We ran r2SCAN on intermetallic Ta2Pd3Pt4 (C2/m) and found that its formation energy relative to the convex hull is 34 meV atom⁻¹, its cohesive energy is 6.28 eV atom⁻¹, its Fermi-level density of states is 0.50 per eV per atom, its unrenormalised electronic heat capacity coefficient is 10.62 mJ/(mol K²), its ρ is 17.53 g/cm3 and its ΔHf (incl. SOC) is -0.616 eV atom⁻¹.
When intermetallic IrPdZnGa (F-43m) is calculated with PBEsol+DMFT, the Sommerfeld constant is 3.696 mJ/(mol K²).
When CuS2 (C2/m) is calculated with r2SCAN, the formation energy relative to the convex hull is 28 meV atom⁻¹, the cohesive energy is 3.43 eV atom⁻¹, the Fermi-level density of states is 0.43 per eV per atom, the unrenormalised electronic heat capacity coefficient is 3.00 mJ/(mol K²) and the ρ is 4.24 g/cm3. As measured, CuS2 (pyrite type, Pa-3) has a density of 4.24 g/cm³.
When intermetallic La2Ru2Sn (C2/c) is calculated with r2SCAN, the formation energy relative to the convex hull is 34 meV atom⁻¹, the cohesive energy is 5.22 eV atom⁻¹, the Fermi-level density of states is 0.34 per eV per atom, the unrenormalised electronic heat capacity coefficient is 4.05 mJ/(mol K²), the ρ is 8.37 g/cm3 and the ΔHf (incl. SOC) is -0.482 eV atom⁻¹.
When AgGaS2 (silver gallium sulfide) (Pna21) is calculated with first-order quasi-harmonic phonons in HSE06+D3 (with r2SCAN's k-mesh correction), the average linear thermal expansion coefficient at room temperature (HSE06) is 6.3 ppm/°C, the mean linear thermal expansion coefficient from 300 to 1000 K calculated with HSE06 is 7.1 ppm/°C, the mode-averaged Gruneisen parameter ⟨γ⟩ from HSE06 at room temperature is 0.76, the HSE06 thermal pressure coefficient at room temperature is 1.34 MPa/K, the HSE06 bulk modulus (Reuss average) at room temperature is 70.1 GPa and the constant-pressure heat capacity Cp at room temperature (HSE06) is 90.4 J/(mol K). Experimentally, AgGaS2 (I-42d) has a bulk modulus of 66.8 GPa and a heat capacity of 97.6 J/(mol K) (292 K). Experimentally, AgGaS2 (chalcopyrite, I-42d) has a linear thermal expansion coefficient of 3.33 10⁻⁶/K (301 K, average over axes, X-ray powder diffraction).
We ran r2SCAN on melanothallite (Cu2OCl2) and found that its Cv(50 K) is 30.0 J/(mol K), its Cv(100 K) is 62.5 J/(mol K), its Cv(200 K) is 95.5 J/(mol K), its Cv(298 K) is 109.0 J/(mol K), its Cv(600 K) is 120.0 J/(mol K) and its Cv(1000 K) is 123.0 J/(mol K). As measured, it has a heat capacity of 116.8 J/(mol K) (298 K).
When tau-Co20Ti3B6 is calculated with r2SCAN, the 50 K vibrational entropy is 20 J/(mol K), the 100 K vibrational entropy is 128 J/(mol K), the 200 K vibrational entropy is 403 J/(mol K), the 298 K vibrational entropy is 626 J/(mol K), the 600 K vibrational entropy is 1088 J/(mol K) and the 1000 K vibrational entropy is 1444 J/(mol K).
We ran PBEsol+DMFT on Ta2WMoP4 (tantalum tungsten molybdenum phosphide) (Amm2) and found that its Sommerfeld constant is 7.416 mJ/(mol K²).
We ran PET-OMat, harmonic, on a structure that the potential relaxed and DFT didn't on Ti7Ge (titanium germanide) (P-6m2) and found that its first phononic band gap edge ratio from a machine-learned interatomic potential (upper/lower, 1 when there is no gap) is 1, its zero-point energy from a machine-learned potential is 34.3 meV atom⁻¹ and its vibrational entropy at 298 K from a machine-learning potential is 240.0 J/(mol K).
We ran r2SCAN on CoFeB metallic glass (atomic ratio Co:Fe:B = 66:22:12) (remark: a learned potential made the glass) and found that its S_vib(300 K) is 3.31 k_B per atom and its energy of zero-point motion is 43.2 meV atom⁻¹.
When Zr3MnAl3Si2 (zirconium manganese aluminum silicide) (P-62m) is calculated with PBEsol+DMFT, the Sommerfeld constant is 10.728 mJ/(mol K²).
We ran r2SCAN on SrAuZn (C2/m) and found that its formation energy relative to the convex hull is 33 meV atom⁻¹, its cohesive energy is 2.81 eV atom⁻¹, its Fermi-level density of states is 0.50 per eV per atom, its unrenormalised electronic heat capacity coefficient is 3.54 mJ/(mol K²), its ρ is 8.10 g/cm3 and its ΔHf (incl. SOC) is -0.593 eV atom⁻¹.